| Formula | Symmetry | Case | experimental value | Method | Mean atomic volume [Å^3/atom] |
|---|---|---|---|---|---|
| Mo3Nb2Ta | P2/m, no. 10 | (001) plane strained biaxially by -0.5% | - | PET-MAD-S 1.6 (machine-learned potential) | 17 |
| NbLuS4 | C2/c, no. 15 | - | - | SevenNet-l3i5+D3(BJ) (machine-learned potential) | 20 |
| ordered Bi2Se1.5S1.5 | R3m, no. 160 | - | - | r²SCAN+rVV10 | 28 |
| EuMg2As2 | P-3m1, no. 164 | (0001) plane strained biaxially by -0.5% | - | CHGNet 0.3.0 (machine-learned potential) | 25 |
| Mg2InSbTe2 | R3m | - | - | r²SCAN+rVV10 | 32 |
| SnBaNa2Te4 | I-42m, no. 121 | - | - | r²SCAN+rVV10 | 33 |
| Mg17Eu2 | P63/mmc, no. 194 | - | - | r²SCAN | 25 |
| CdTl2Se4 | I-4, no. 82 | - | - | r²SCAN+rVV10 | 29 |
| Al2Rh3La5 | I213, no. 199 | - | - | r²SCAN | 25 |
| Zr5C3As2 | R-3m, no. 166 | - | - | r²SCAN | 16 |
| YbPtBi | F-43m | - | - | r²SCAN+rVV10 | 25 |
| SrNa4Te2F2 | P4/mmm, no. 123 | at a pressure of 1 GPa | - | SevenNet-0+D3(BJ) (machine-learned potential) | 27 |
| chromium nitride | P63/mmc, no. 194 | - | CrN (Fm-3m): volume 8.92 Å³/atom (diffraction) | r²SCAN | 9 |
| NbVO5 | Cc | +2% uniaxial strain along [010] | - | PBEsol | 11 |
| zirconium monotelluride | P4/nmm, no. 129 | - | ZrTe (P-6m2): volume 23.68 Å³/atom (diffraction) | PBEsol | 24 |
| AgRbTe | P-6m2, no. 187 | - | - | LDA | 32 |
| Ni6Yb3Si2 | Im-3m, no. 229 | - | - | r²SCAN | 15 |
| Ga4ZnSr5 | P4/mmm, no. 123 | - | - | r²SCAN | 29 |
| MnPO4F | P21/c, no. 14 | - | - | r²SCAN+U | 11 |
| C18H16Cl2N4Pd | P-1, no. 2 | at a pressure of 1.5 GPa | C18H16Cl2N4Pd (P-1) at ambient pressure: volume 10.46 Å³/atom (100 K, diffraction) | HSE06+D3 | 10 |
| CuPdMgSc | F-43m, no. 216 | - | - | r²SCAN | 16 |
| Ba3Na2O4 | P-3m1, no. 164 | - | - | r²SCAN+rVV10 | 18 |
| CoMo3P4 | P63/mmc, no. 194 | - | - | r²SCAN+rVV10 | 14 |
| lanthanum oxide | R-3, no. 148 | - | La2O3 (Ia-3): volume 18.62 Å³/atom (diffraction) | LDA | 18 |